How well do first-principles methods describe CePO4 (P21/c)?

Formation energy. Calculations give -2.915 eV/atom with DFT (PBE), -2.767 eV/atom with revPBE, -3.291 eV/atom with r²SCAN+D4, -2.866 eV/atom with revPBE+D3, -3.18 eV/atom with hybrid DFT (HSE06), -3.199 eV/atom with PBE0, -3.227 eV/atom with DFT-LDA, -3.269 eV/atom with HSEsol, -3.262 eV/atom with B3LYP, -3.005 eV/atom with vdW-DF-cx, -3.075 eV/atom with MS2, -3.086 eV/atom with rVV10, -2.97 eV/atom with DFT (PBEsol) and -3.246 eV/atom with DFT (r2SCAN). Measurements give -1978 kJ/mol, or -3.417 eV/atom (formation enthalpy, monazite, 298 K), -1942.6 kJ/mol, or -3.3556 eV/atom (formation enthalpy, monazite, 298 K), -1939 kJ/mol, or -3.349 eV/atom (formation enthalpy, monoclinic) and -1964 kJ/mol, or -3.392 eV/atom (formation enthalpy, powder, 298 K, oxide melt solution calorimetry).

Shear modulus. Calculations give 58.8 GPa with r²SCAN0, 56.6 GPa with DFT-LDA, 58.9 GPa with HSE06+D3, 53.3 GPa with DFT (PBEsol), 44.9 GPa with BLYP, 53.7 GPa with hybrid DFT (HSE06), 51.3 GPa with revPBE+D3, 51.2 GPa with B3LYP, 51.9 GPa with PBE+D3, 55.3 GPa with r²SCAN+U, 57.4 GPa with r²SCAN+rVV10, 58.6 GPa with HSEsol, 47.5 GPa with DFT (PBE) and 54.3 GPa with PBE0. In the lab it is 58 GPa (polycrystal).

Bulk modulus. Calculations give 114 GPa with hybrid DFT (HSE06), 125 GPa with r²SCAN0, 99.9 GPa with PBE, Reuss's bound, as under hydrostatic pressure, 115 GPa with PBE0, 79.4 GPa with RPBE, Reuss's bound, as under hydrostatic pressure, 122 GPa with r²SCANh, 119 GPa with r²SCAN+U, 128 GPa with DFT-LDA, 90.3 GPa with revPBE, 125 GPa with r²SCAN+rVV10, 115 GPa with DFT (PBEsol), 124 GPa with HSEsol, 85.5 GPa with RPBE and 103 GPa with DFT (PBE). Experiment gives 121 GPa (polycrystal).

Young's modulus. Calculations give 148 GPa with DFT-LDA, 108 GPa with revPBE, 141 GPa with PBE0, 135 GPa with PBE+D3, 117 GPa with BLYP, 144 GPa with r²SCAN+U, 139 GPa with DFT (PBEsol), 139 GPa with hybrid DFT (HSE06), 153 GPa with HSE06+D3, 147 GPa with r²SCANh, 124 GPa with DFT (PBE), 152 GPa with HSEsol, 102 GPa with RPBE and 133 GPa with B3LYP. Experiment gives 150 GPa (polycrystal).

Static dielectric constant. Calculations give 12.2 with r²SCAN+U and HSE06. Experiment gives 11.6 (ceramic, at microwave frequency) and 7.98 (monazite, natural mineral).

Volume. Calculations give 12.59 Å³/atom with DFT (r2SCAN), 12.44 Å³/atom with r²SCAN0, 12.51 Å³/atom with vdW-DF3-opt2, 12.59 Å³/atom with revTPSS, 13.42 Å³/atom with RPBE, 12.37 Å³/atom with DFT (PBEsol), 12.48 Å³/atom with r²SCAN+D4, 11.93 Å³/atom with DFT-LDA, 12.62 Å³/atom with revPBE+D3, 12.61 Å³/atom with PBE0, 12.46 Å³/atom with AM05, 12.5 Å³/atom with SCAN, 12.55 Å³/atom with optB86b-vdW and 12.62 Å³/atom with hybrid DFT (HSE06). In the lab it is 12.50 Å³/atom (diffraction).

Highest zone-center phonon (calculated without LO-TO splitting). Calculations give 1087 cm⁻¹ with r²SCAN+U. Experiment gives 1091 cm⁻¹ (monoclinic (monazite type), powder, infrared spectroscopy).

Density. Calculations give 5.16 g/cm³ with r²SCAN+U. Experiment gives 5.22 g/cm³ (monazite), 5.26 g/cm³ (monazite), 5.2 g/cm³ (monazite) and 5.28 g/cm³ (monazite, natural mineral, mixed rare earths).